Within SOGGA, PtPb2 (Fm-3m) is found to have a stiffness matrix element C44 of 11.40 GPa, a Poisson's ratio (Hill) of 0.409, a longitudinal wave speed c_L in a polycrystal of 2.850 km/s, a speed of sound (shear waves, polycrystal) of 1.119 km/s and a θ_D from the mean sound velocity of 129.5 K.

Within harmonic phonons (r2SCAN+U, with PBEsol+U's Born charges), Li7V2O6F3 (#12) is found to have a lowest optical phonon frequency at Γ from r2SCAN+U (negative if imaginary) of 145 cm⁻¹, a r2SCAN+U maximum zone-center phonon frequency without the nonanalytic correction of 705 cm⁻¹, a lowest phonon frequency at cell-doubling wave vectors (r2SCAN+U, negative if imaginary) of 74 cm⁻¹, a r2SCAN+U most negative phonon frequency (0 if no imaginary modes) of 0 cm⁻¹, a highest r2SCAN+U phonon frequency of 789 cm⁻¹ and an average vibrational frequency from r2SCAN with a Hubbard U correction of 372 cm⁻¹.

Within r2SCAN meta-GGA, Y3ZrPd12 (P4/mmm) is found to have a R(450 nm) of 59 %, a R(550 nm) of 55 %, a R(633 nm) of 52 % and a R(650 nm) of 52 %.

NaMnUSe4 (#74) was studied in r2SCAN+rVV10, where its density of states at the Fermi energy including spin-orbit interaction equals 0.37 per eV per atom.

Within r2SCAN meta-GGA, Ca3LaPt4 (#123) is found to have a R(450 nm) of 48 %, a R(550 nm) of 61 %, a R(633 nm) of 65 % and a R(650 nm) of 65 %.

ScNbFe4 (#216) was studied in r2SCAN meta-GGA, where its average volume of scandium atoms by Bader partitioning equals 10.3 Å^3, its average volume of niobium atoms by Bader partitioning equals 16.6 Å^3 and its average volume of iron atoms by Bader partitioning equals 14.4 Å^3.

Within r2SCAN+rVV10, FrOsCl6 (#15) is found to have a Θ_CW of -76 K.

Within r2SCAN+D3, Ga0.07Sb0.2Te0.577Se0.153 glass (remark: a learned potential made the glass) is found to have a formation energy per atom (ΔE_f) of -0.077 eV atom⁻¹.

Within r2SCAN+rVV10, PuICl (#156) is found to have an electric field gradient (EFG) V_zz at iodine nuclei of 5.31 ×10²¹ V/m², an I-site field-gradient asymmetry parameter of 0.00, an I NQCC (absolute value) of 88.3 MHz, a highest nuclear quadrupole resonance frequency of iodine of 26.5 MHz, an electric field gradient (EFG) V_zz at chlorine nuclei of -0.65 ×10²¹ V/m² and a Cl-site field-gradient asymmetry parameter of 0.00.

ordered ZrSn0.5Ge0.5Te (#115) was studied in r2SCAN meta-GGA, where its maximum ρλ over the transport axes equals 241 ×10⁻¹⁶ Ω m².

Within G0W0 and the Bethe-Salpeter equation, for the lowest exciton, which may be dark or indirect, tetragonal CsPb2Br5 (based on the r²SCAN-rVV10 crystal structure) (remark: estimated for the indirect exciton, with the direct one at 4.64 eV) is found to have a calculated E_g^opt of 4.40 eV. In experiments on CsPb2Br5 (I4/mcm), the optical gap is 3.8 eV (powder, diffuse reflectance onset).

Within r2SCAN+rVV10 with HSE06 band edges, TlAgTe (100) [Pnma] with a SrH2 (100) [Pnma] overlayer is found to have an E_v(SrH2) - E_v(TlAgTe) of -1.49 eV and an E_c(SrH2) - E_c(TlAgTe) of 1.84 eV.

Within r2SCAN meta-GGA, LaAgGa3 (I-4m2) is found to have a NN Ga–Ga separation of 2.48 Å, a shortest Ag–Ga distance of 2.62 Å and a shortest La–Ga distance of 3.31 Å.

Hf2Rh4Pd2B (#139) was studied in r2SCAN meta-GGA, where its shortest Rh–B distance equals 2.05 Å, its shortest Pd–B distance equals 2.07 Å and its shortest Hf–Rh distance equals 2.83 Å.

The F_O–Y_Sn pair in alpha-stannous oxide was studied in HSE06 hybrid DFT (remark: F_O–Y_Sn(+2) has rearranged away from the named sites), where its E_b (F_O^{•} + Y_Sn^{•} ⇌ (F_O–Y_Sn)^{••}, isolated defects minus complex) equals 0.18 eV.

AlRu7 (Fm-3m) was studied in RPA@r2SCAN, where its formation energy per atom equals 0.03 eV atom⁻¹.

Within r2SCAN meta-GGA, Sc5Zr4Zn (P4/mmm) is found to have an interband contribution to ε_2 at 0.5 eV of 99, an interband contribution to ε_2 at 0.75 eV of 56, an interband contribution to ε_2 at 1 eV of 38, an interband contribution to ε_2 at 1.25 eV of 28, an interband contribution to ε_2 at 1.5 eV of 21 and an interband contribution to ε_2 at 2 eV of 17.

scheelite-type yttrium chromate(V) was studied in r2SCAN+U, where its formation energy per atom equals -2.78 eV atom⁻¹.

L21 ZrPd2Al (biaxially strained by +2% in the (001) plane) was studied in HSE06 hybrid DFT (remark: doubtful: the k-mesh, or the interpolation on it, may be too coarse), where its D(E) averaged from about 0.2 eV below to about 0.2 eV above E_F equals 0.510 states/eV per atom.

Within HSE06 hybrid DFT, B2 cobalt aluminide (biaxially strained by +2% in the (111) plane) is found to have a D(E) averaged from about 0.2 eV below to about 0.2 eV above E_F of 0.208 states/eV per atom, an average electron speed at the Fermi level of 3.473 10⁵ m/s, a strain energy of 12.81 meV per atom and an average in-plane normal stress (+ tensile, − compressive) of 8.913 GPa.

Within r2SCAN meta-GGA, Ca2La6CoRu (#225) is found to have a Ru 4d orbital occupancy per atom of 7.4 and a mean energy of the filled ruthenium 4d states measured from the Fermi level of -2.46 eV.

GaSnBi (#107) (biaxially strained by +1% in the (100) plane) was studied in HSE06 hybrid DFT, where its calculated electronic band gap equals 0.00 eV.

ordered Ba0.8Ca0.2F2 (#87) was studied in r2SCAN meta-GGA, where its electron eff. mass (ab plane) equals 0.57 m_0 and its m_e*[001] equals 0.53 m_0.

Within r2SCAN meta-GGA, CuCl2 (Pnnm) is found to have a shear modulus of 11 GPa and a modulus of elasticity in tension of 28 GPa.